First-principles data

1. Rb10Pt9S14 (space group #160): HSE06 calculated minimum direct band gap 2.10 eV
2. K5O2Cl (space group I4/mcm): r2SCAN calculated minimum direct band gap 1.47 eV
3. Tl3Pm2HoSe6 (space group #12): r²SCAN+rVV10 (remark: 4f levels left out) calculated minimum direct band gap 1.96 eV, calculated fundamental gap including spin–orbit effects 1.33 eV, calculated lowest direct energy gap with spin–orbit effects 1.78 eV
4. Na3P11 (space group #60): HSE06 calculated minimum direct band gap 2.58 eV, calculated fundamental gap including spin–orbit effects 2.58 eV
5. CsFeF4 (space group #51): r²SCAN+U calculated minimum direct band gap 3.59 eV
6. Rb2CeY2S6 (space group #12): HSE06 calculated minimum direct band gap 2.60 eV, calculated fundamental gap including spin–orbit effects 2.49 eV
7. Sr2Mn2O5 (space group #46): HSE06 calculated minimum direct band gap 2.16 eV
8. Cs2NaVBr6 (space group #225): HSE06 calculated minimum direct band gap 2.66 eV
9. zinc-blende InP (space group F-43m): HSE06 calculated minimum direct band gap 1.42 eV, calculated fundamental gap including spin–orbit effects 1.38 eV [observed: band gap = 1.34 eV (298 K), band gap = 1.35 eV (300 K)]
10. CrV2O6 (space group P-1): HSE06 calculated minimum direct band gap 2.52 eV
11. Sr3Ir2O7 (space group #13): HSE06 calculated minimum direct band gap 1.34 eV [observed: Sr3Ir2O7 (I4/mmm): smallest direct gap = 0.3 eV (single crystal, 10 K, optical conductivity from ab-plane reflectivity)]
12. C2H7N4O5PZn (space group P21/c): HSE06 calculated minimum direct band gap 6.19 eV, calculated fundamental gap including spin–orbit effects 6.19 eV